Computed values

CrNbN (P4/nmm, #129) by DFT (r2SCAN) → compression modulus 227 GPa
SrCr3(BO3)4 (R32, #155) by r2SCAN+U → compression modulus 176 GPa
BaBi6O (R-3m, #166) by DFT (r2SCAN) → compression modulus 26 GPa
TiTa6C3S6 (C2/m, #12) by DFT (r2SCAN) → compression modulus 122 GPa
potassium magnesium carbonate (K2Mg(CO3)2) (R-3m, #166) by LDA, Reuss's bound, as under hydrostatic pressure → compression modulus 64 GPa; vs measured: bulk modulus = 57 GPa (single crystal, synchrotron single-crystal XRD in a diamond-anvil cell)
Ba3Cu2O4F2 (I4/mmm) by DFT (r2SCAN) → compression modulus 94 GPa
CuInAl (P4/nmm, #129) by DFT (r2SCAN) → compression modulus 87 GPa
LaSeO3F (P-1) by SevenNet-0 (machine-learned potential) → compression modulus 41 GPa